Calculated properties

LuAcSe₃ [Pnma, no. 62], start: r²SCAN by G₀W₀@r2SCAN → least direct gap by G0W0 from r2SCAN 3.57 eV, excess of the least direct gap over the band gap by G0W0 from r2SCAN 0.00 eV
KGeTaO₅ [C2/c, no. 15] by G₀W₀@r2SCAN → least direct gap by G0W0 from r2SCAN 5.80 eV, excess of the least direct gap over the band gap by G0W0 from r2SCAN 0.13 eV
Tl2O [R-3m], start: r²SCAN by G₀W₀@r2SCAN → least direct gap by G0W0 from r2SCAN 1.19 eV, excess of the least direct gap over the band gap by G0W0 from r2SCAN 0.00 eV
Sr₃Al₂N₄ [Pnna, no. 52], start: r²SCAN by G₀W₀@r2SCAN → least direct gap by G0W0 from r2SCAN 3.49 eV, excess of the least direct gap over the band gap by G0W0 from r2SCAN 0.07 eV
InAlP2 [P-4m2], start: r²SCAN by G₀W₀@r2SCAN → least direct gap by G0W0 from r2SCAN 2.66 eV, excess of the least direct gap over the band gap by G0W0 from r2SCAN 0.20 eV; vs experiment: Al0.5In0.5P (alloy, F-43m): smallest direct gap = 2.69 eV (film, 5 K)
ZnAs2 [P21/c], start: r²SCAN by G₀W₀@r2SCAN → least direct gap by G0W0 from r2SCAN 1.04 eV, excess of the least direct gap over the band gap by G0W0 from r2SCAN 0.00 eV; vs experiment: band gap = 0.92 eV
SiC₃ [F-43m, no. 216] by G₀W₀@r2SCAN → least direct gap by G0W0 from r2SCAN 2.44 eV, excess of the least direct gap over the band gap by G0W0 from r2SCAN 0.30 eV